compound, symmetry, system, functional, result, experiment
orthorhombic CdHgMg2S4, "Pmn2_1, #31", temperature: 300, DFT (r2SCAN), mean lattice thermal conductivity with one isotope of each element at 300 K by the Boltzmann equation in r2SCAN 2.98 W/(m K); share of the heat-carrying phonons' scattering that is by four-phonon collisions at 300 K by the Boltzmann equation in r2SCAN 19.2 %; free path beyond which half of the heat is carried at 300 K by the Boltzmann equation in r2SCAN 72.6 nm, -
ZrC on SiGe (001), -, -, DFT (r2SCAN), interface energy 1.03 J/m², -
monoclinic V3KO8, "P2_1/m, #11", -, DFT (r2SCAN), bulk over shear modulus 2.16; longitudinal sound speed 3.77 km/s; transverse sound speed 2.02 km/s; mean sound speed 2.25 km/s; Debye temperature 283 K; minimum lattice thermal conductivity 0.77 W/(m K), -
rhombohedral RhSc3Li3O8, "R-3m, #166", -, DFT (r2SCAN), net moment 0.00 μB per atom, -
HfV2Ga4, I4/mmm, -, DFT (r2SCAN), computed band gap with spin-orbit coupling 0.00 eV, "band gap 0 eV (a metal, no gap)"
orthorhombic ZnY2S4, "Pnma, #62", electrons, r²SCAN+SOC, Seebeck coefficient at 600 K (doping 1e+18 per cm³) -659 μV/K; Seebeck coefficient at 600 K (doping 1e+19 per cm³) -462 μV/K; Seebeck coefficient at 600 K (doping 1e+20 per cm³) -270 μV/K; Seebeck coefficient at 600 K (doping 1e+21 per cm³) -98 μV/K, -
CuZn2InSe4, I-42m, "Li on Zn's site, in the growth that favours it most", r²SCAN with HSE06 band edges, formation energy with Fermi level in mid gap 0.20 eV, -
hexagonal Ga9Tl3O2S13, "P-6, #174", -, DFT (r2SCAN), electronic permittivity 5.49; ionic permittivity 16.0; refractive index 2.34; birefringence 0.012; reflectance below the gap 0.161; electronic polarisability 85.7 Å³ per formula unit, -
tetragonal Ru2SmSi2, "I4/mmm, #139", -, DFT (r2SCAN), unscreened plasma energy of free electrons 4.75 eV; least unscreened plasma energy over polarisations 4.12 eV; lowest plasmon 18.06 eV; sunlight absorbed by an opaque piece 48 %; daylight through a 10 nm film 30 %; width of hyperbolic range 0.00 eV, -
orthorhombic Pt5RhNi2, "Pbam, #55", -, DFT (r2SCAN), energy of formation -0.08 eV per atom, -
orthorhombic Hg2MgSe3, "Imm2, #44", temperature: 300, DFT-PBEsol, share of the heat-carrying phonons' scattering that is by four-phonon collisions at 300 K by the Boltzmann equation in PBEsol 36.0 %; free path beyond which half of the heat is carried at 300 K by the Boltzmann equation in PBEsol 40.3 nm, -
beta-PbTeO3, -, self-trapped electron, DFT (r2SCAN), trapping energy 0.45 eV; level below conduction band 2.19 eV; distortion energy 1.74 eV; hopping barrier 0.45 eV, -
trigonal Bi2SrO6, "P-31m, #162", -, hybrid DFT (HSE06), computed least direct gap 2.90 eV; computed band gap with spin-orbit coupling 2.79 eV, optical gap 2.0 eV (diffuse reflectance)
monoclinic Sn3Ni2Ca, "C2/m, #12", -, DFT (r2SCAN), computed band gap 0.00 eV, -
tetragonal SnAl2Ca5, "I4/mcm, #140", -, DFT (r2SCAN), field gradient Vzz (Al) -2.03 ×10²¹ V/m²; field gradient's asymmetry (Al) 0.61; quadrupole coupling size (Al) 7.20 MHz; highest NQR line (Al) 2.03 MHz; field gradient Vzz (Sn) -0.82 ×10²¹ V/m²; field gradient's asymmetry (Sn) 0.00, -
orthorhombic V4Si2N, "Pbam, #55", -, DFT (r2SCAN), plasma frequency 3.10 eV; rms Fermi velocity 2.77 ×10⁵ m/s; resistivity times mean free path 15.4 ×10⁻¹⁶ Ω m²; lowest plasma frequency 2.19 eV; highest plasma frequency 4.20 eV; resistivity times mean free path along best axis 9.01 ×10⁻¹⁶ Ω m², -
chalcopyrite ZnGeP2, -, P 2p3/2 core level, hybrid DFT (HSE06), binding energy from the valence band top 128.27 eV, -
monoclinic GaNiLa2, "P2_1/m, #11", -, r²SCAN+rVV10, bulk modulus 59 GPa, -
hexagonal LuK3Si2O7, "P6_3/mmc, #194", -, DFT (r2SCAN), energy of formation -2.94 eV per atom, -
orthorhombic Ir2Y7S2, "Imm2, #44", -, DFT (r2SCAN), reflectance (450 nm) 35 %; reflectance (550 nm) 40 %; reflectance (633 nm) 43 %; reflectance (650 nm) 44 %, -
trigonal Sn2Te3, "P-3m1, #164", -, "Eliashberg theory (on r²SCAN's linear response, with PBEsol's spin-orbit correction)", "coherence length without defects in r2SCAN, with any correction for spin-orbit coupling 207 nm; product of λ and the phonons' mean square energy in r2SCAN, with any correction for spin-orbit coupling 54 meV²; logarithmic mean energy of the phonons that couple 7.0 meV", -
tetragonal Pt2IrZr, "P4/mmm, #123", "neutral N interstitial, 32-atom simulation cell", BEEF-vdW, density of states within about 0.4 eV of the Fermi level 0.506 states/eV per atom, -
Ag2Zn3, C2/m, -, DFT (r2SCAN), interband ε2 (3 eV) 13; interband ε2 (5 eV) 2.8, -
orthorhombic Zn3PdTi4, "Pmma, #51", -, DFT (r2SCAN), states at the Fermi level 0.65 per eV per atom, -